DFT (r2SCAN) predicts that the Ta3Ni–amorphous HfSiO4 interface (remark: a learned potential made the glass) has a work function of the parted electrode of 4.035 eV and a unrelaxed work of separation of 2.017 J/m².

DFT (r2SCAN) gives hexagonal Mn3Ni (P63/mmc, no. 194) a resistivity times mean free path along worst axis of 21.7 ×10⁻¹⁶ Ω m² and a spin polarisation of current of 11 %.

DFT (PBEsol) predicts that Ag2CdSnBr6 (R3) has a lowest optical phonon at the zone centre (negative if imaginary) of 36.96 cm⁻¹, a mean electronic relative permittivity of 5.812 and a long-wavelength refractive index (mean over directions) of 2.411.

MS2 predicts that orthorhombic TiAgCoCu (Pmmm, no. 47) has a density of states within about 0.2 eV of the Fermi level of 0.942 states/eV per atom and a mean Fermi velocity of 2.534 10⁵ m/s.

r²SCAN+U+rVV10 gives monoclinic Rb3Mn2Cl9 (C2/c, no. 15) a volume of 26.2 Å³/atom.

hybrid DFT (HSE06) gives the Mg-Na pair (Mg_Si–Na_i) in alpha-quartz SiO2 (P3221, no. 154) (remark: the host may rearrange around Mg_Si–Na_i(-3); Mg_Si–Na_i(-3) may not be converged; at or just beyond a band edge in HSE06) a transition level above valence band (-1/-3) of 8.13 eV and a transition level below conduction band (-1/-3) of -0.35 eV.

DFT (r2SCAN) gives orthorhombic LaPdSi2 (Cmcm, no. 63) (ε_biax = +2.25% in the (001) plane, all other strains zero) a density of states within about 0.2 eV of the Fermi level of 0.394 states/eV per atom and a mean in-plane stress, positive in tension of 5.007 GPa.

DFT (r2SCAN) predicts that monoclinic SrCa2Fe6As6 (C2/m, no. 12) has a mean Bader basin volume (Sr) of 18.6 Å³, a mean Bader basin volume (Ca) of 14.8 Å³, a mean Bader basin volume (Fe) of 13.0 Å³ and a mean Bader basin volume (As) of 26.6 Å³.

rev-vdW-DF2 predicts that B2 PdAl (Pm-3m) has a formation energy of -0.86 eV/atom. When PdAl (phase not stated) is measured, the formation enthalpy is -180 kJ/mol.

DFT (r2SCAN) gives tetragonal SrRuPF (P4/nmm, no. 129) a mean Bader basin volume (Sr) of 17.0 Å³, a mean Bader basin volume (Ru) of 17.4 Å³, a mean Bader basin volume (P) of 21.4 Å³ and a mean Bader basin volume (F) of 14.2 Å³.

DFT (r2SCAN) gives orthorhombic Na2Sn (Cmcm, no. 63) a bulk modulus of 23 GPa.

r²SCAN+rVV10 predicts that monoclinic CuMgInTe3 (Cm, no. 8) has a vibrational free energy (50 K) of 23 meV/atom, a vibrational free energy (100 K) of 16 meV/atom, a vibrational free energy (200 K) of -11 meV/atom, a vibrational free energy (298 K) of -49 meV/atom, a vibrational free energy (600 K) of -209 meV/atom and a vibrational free energy (1000 K) of -482 meV/atom.

DFT (r2SCAN) predicts that tetragonal Ra5BiSc2O7 (P4/mmm, no. 123) has a density of 7.85 g/cm³, an energy above competing phases of -15 meV/atom, a cohesive energy of 5.34 eV/atom and a states at Fermi level of 0.06 per eV per atom.

HSE06 with spin–orbit coupling gives holes in triclinic BaY2Si2O7F2 (P-1, no. 2) (remark: The holes are so heavy that they may hop rather than move in bands, which the calculation assumes) a highest power factor over relaxation time (300 K) of 3.7 ×10¹⁰ W/(m K² s), a highest power factor over relaxation time (600 K) of 3.6 ×10¹⁰ W/(m K² s) and a highest power factor over relaxation time (900 K) of 3.4 ×10¹⁰ W/(m K² s).

DFT (r2SCAN) gives the 119Sn nuclear gamma resonance (NGR) spectrum of orthorhombic Pd2SnSb (Pmma, no. 51) an isomer shift against CaSnO3 or SnO2 (Sn) of 2.02 mm/s, a quadrupole splitting (Sn) of -0.39 mm/s, a field gradient Vzz (Sn) of 4.73 ×10²¹ V/m² and a field gradient's asymmetry (Sn) of 0.06.

DFT (r2SCAN) gives orthorhombic La4AlSnO (Cmcm, no. 63) a mean Bader basin volume (La) of 26.5 Å³, a mean Bader basin volume (Al) of 40.7 Å³, a mean Bader basin volume (Sn) of 46.3 Å³ and a mean Bader basin volume (O) of 13.5 Å³.

r²SCAN+U gives the trigonal Fe2ScF9 (0001) surface (P-3m1, no. 164) (a half layer of F termination above Fe) a surface energy of 0.86 J/m2.

hybrid DFT (HSE06) predicts that trigonal Nb2CTeSe (P3m1, no. 156) has a theoretical band gap of 0.00 eV.

r²SCAN+rVV10 with HSE06 band edges gives P21/m Bi2In4S9(100) on P-421m BaTe3(001) a valence offset (film less substrate) of -1.06 eV.

r²SCAN+rVV10 predicts that triclinic C24H48N2O2 (P-1, no. 2) has a shear modulus of 7.9 GPa, a Young's modulus of 19.5 GPa, a Poisson ratio of 0.23, a density of 1.19 g/cm³, a hydrostatic bulk modulus of 11.7 GPa and a universal anisotropy index of 0.87.

MS0 gives orthorhombic As2Se5 (Fdd2, no. 43) (remark: doubtful) a mean electron effective mass of 1.31 m_e.

r²SCAN+rVV10 predicts that monoclinic TaMo2Te6 (C2/m, no. 12) has an elastic constant (C11) of 32.4 GPa, an elastic constant (C12) of 21.1 GPa, an elastic constant (C13) of 25.9 GPa, an elastic constant (C22) of 121 GPa, an elastic constant (C23) of 15.5 GPa and an elastic constant (C33) of 113 GPa.

MACE-MPA-0 (machine-learned potential) predicts that hexagonal FePdNi (P-6m2, no. 187) has a formation energy of 0.02 eV/atom.

r²SCAN+rVV10 gives NbTiPt2S8 (C2/m) a theoretical band gap of 0.00 eV.

hybrid DFT (HSE06) predicts that a neutral vacant As site (Va_As) (site 3 of 3) in monoclinic In5Ga2P4As3 (Cm, no. 8) (supercell size: 42 atoms) (remark: doubtful) has a net spin moment of the cell of 0.500 μB and a largest spin moment on one atom of 0.077 μB.

DFT (r2SCAN) gives the 119Sn nuclear gamma resonance (NGR) spectrum of tetragonal Ca2CuIn6Sn2 (P4/mmm, no. 123) an isomer shift against CaSnO3 or SnO2 (Sn) of 2.45 mm/s, a quadrupole splitting (Sn) of -1.50 mm/s, a field gradient Vzz (Sn) of 18.1 ×10²¹ V/m² and a field gradient's asymmetry (Sn) of 0.00.

G0W0 with spin-orbit coupling gives AgNbO3 (C2/c) a theoretical band gap of 3.85 eV. When AgNbO3 (Pbcm) is measured, the band gap is 2.8 eV (polycrystal, UV-vis absorption).

HSE06+D3 predicts that Y2Fe14B (P42/mnm) has a spin moment of Y of 0.49 μB, a spin moment of Fe of 3.15 μB and a spin moment of B of 0.32 μB. Experimentally, Y2Fe14B (P42/mnm) has an ordered moment of 2.4 μB (for Fe, 8j1 site, neutron diffraction).

DFT (r2SCAN) predicts that monoclinic Ca4Au5Ga3 (Cm, no. 8) has a states at the Fermi level per eV per atom of its element (Ca 3d) of 0.32, a states at the Fermi level per eV per atom of its element (Au 5d) of 0.069, a states at the Fermi level per eV per atom of its element (Ga 4s) of 0.046 and a states at the Fermi level per eV per atom of its element (Ga 4p) of 0.69.

rMGGAC predicts that orthorhombic Al2STe2 (Imm2, no. 44) (remark: doubtful) has a mean electron effective mass of 0.39 m_e.

DFT (r2SCAN) predicts that La6CoPd2 (P21/c) has an elastic constant (C44) of 10.6 GPa, an elastic constant (C55) of 9.2 GPa, an elastic constant (C66) of 13.0 GPa, an elastic constant (C15) of -4.0 GPa, an elastic constant (C25) of -0.9 GPa and an elastic constant (C35) of 1.1 GPa.

vdW-DF-cx gives tetragonal Ca3Re2O7 (I4/mmm, no. 139) (remark: doubtful: it includes the strain energy of another functional's geometry) a formation energy of -2.40 eV/atom.